Computed values

According to r2SCAN meta-GGA, intermetallic Y2Pd2Ag (P4/mbm, #127) has a shear modulus of 28.8 GPa, a Young's modulus of 78.2 GPa, a Poisson ratio of 0.36, a density of 7.72 g/cm³, a hydrostatic bulk modulus of 90.8 GPa and a universal anisotropy index of 0.41.
At the r²SCAN+rVV10 level, Ba2MgPt3Sb4 (P-4m2) shows a plasma frequency of 3.60 eV, a rms Fermi velocity of 6.43 ×10⁵ m/s, a resistivity times mean free path of 26.0 ×10⁻¹⁶ Ω m², a lowest plasma frequency of 2.19 eV, a highest plasma frequency of 4.12 eV and a resistivity times mean free path along best axis of 20.4 ×10⁻¹⁶ Ω m².
When unstrained SiS2 (bulk chain structure of edge-sharing tetrahedra, Ibam) is measured, the highest zone-centre phonon is 630 cm⁻¹ (Raman). At the PET-MAD-S 1.6+D3(BJ) (machine-learned potential) level, orthorhombic SiS2 (-1.5% uniaxial deformation along [100]) (remark: without LO-TO splitting) shows a highest zone-center phonon of 627 cm⁻¹.
According to MS2, MgAg2SiSSe3 (Cm, #8) has an electron effective mass of 0.18 electron masses.
At the r2SCAN meta-GGA level, Ga3AlN2P2 (Cmm2, #35) shows a volume of 15.3 Å³ per atom.
According to r2SCAN meta-GGA, SrSnS3 (Cmcm) (at 300 K) has a frequency below which heat is carried (50%) of 51 cm-1 and a frequency below which heat is carried (90%) of 142 cm-1.
At the r²SCAN+SOC level, conduction-band electrons in copper zinc aluminum sulfide (CuZn2AlS4) (I-42m, #121) shows a Seebeck coefficient at 900 K (doping 1e+18 per cm³) of -450 μV/K, a Seebeck coefficient at 900 K (doping 1e+19 per cm³) of -257 μV/K and a Seebeck coefficient at 900 K (doping 1e+20 per cm³) of -109 μV/K.
At the DFT (PBEsol) level, the (101) surface of VMo4Ge3 (I4/mcm) (10.9 Å film) shows a surface energy of 2.11 J/m².
At the r2SCAN meta-GGA level, intermetallic MgTiIn2 (P4/mmm, #123) shows a states at the Fermi level of 0.22 per eV per atom.
At the r²SCAN+rVV10 level, a-Ta16Ge8Ti6.7O69.3 (remark: a learned potential made the glass; this method failed its lab check; its conductivities tend to be low) shows a Allen-Feldman thermal conductivity at 300 K of 0.697 W/(m K) and a thermal diffusivity at 300 K of 0.312 mm²/s.
According to r2SCAN meta-GGA, hafnium vanadium carbide (HfV2C) (I4/mmm, #139) has a shear modulus of 116 GPa and a Young's modulus of 287 GPa.
According to r²SCAN+rVV10, a (0001)-oriented surface of delta-Pd2Al3 has a work function of 4.44 eV.
According to r²SCAN+rVV10, C4H7O2N (P21) has an electron mass (at 4° from c) of 1.1 m_e, an electron mass (along b) of 1.6 m_e and an electron mass (at 4° from the normal to the bc plane) of 6.2 m_e.
According to r²SCAN with HSE06 band edges, a substitutional silicon impurity at the gallium site (SiGa) in gold gallium sulfide (AuGaS2) (Cc, #9) (under the most favorable growth conditions for the defect) has a formation energy with Fermi level at valence band top (charge +1) of 0.29 eV, a formation energy with Fermi level at valence band top (charge -1) of 3.76 eV, a formation energy with Fermi level at valence band top (charge -2) of 5.88 eV and a formation energy with Fermi level at valence band top (charge -3) of 8.32 eV.
At the r²SCAN+rVV10 level, potassium terbium erbium sulfide (K4Tb3ErS8) (R-3m, #166) shows a volume of 25.5 Å³ per atom.
According to DFT-LDA, Si2TeS3 (Cm, #8) has an electron effective mass of 0.73 electron masses.